Computed values

Sr2CuUS5 (space group Cmc21)
functional: HSE06
theoretical direct band gap: 1.16 eV

CuCo2(AsO4)2 (space group P-1)
functional: HSE06
theoretical direct band gap: 3.29 eV

Be2GeO4 (space group I-42d)
functional: HSE06
theoretical direct band gap: 6.00 eV

Sr2Sb2O5 (space group Pnma)
functional: HSE06
theoretical direct band gap: 3.22 eV
bandgap calculated with spin–orbit coupling (SOC): 3.09 eV
theoretical direct band gap with SOC: 3.23 eV

ZnIn2SnO6 (space group R3)
functional: HSE06
theoretical direct band gap: 3.00 eV
bandgap calculated with spin–orbit coupling (SOC): 2.97 eV

NaAgBrCl (space group P-6m2)
functional: HSE06
theoretical direct band gap: 3.21 eV
bandgap calculated with spin–orbit coupling (SOC): 3.03 eV

LiSrInAs2 (space group C2/m)
functional: HSE06
theoretical direct band gap: 0.75 eV
bandgap calculated with spin–orbit coupling (SOC): 0.72 eV

BaNb2O3(PO4)2 (space group R-3m)
functional: HSE06
theoretical direct band gap: 3.51 eV
bandgap calculated with spin–orbit coupling (SOC): 3.49 eV
observed: band gap 3.55 eV (powder, UV/Vis spectroscopy)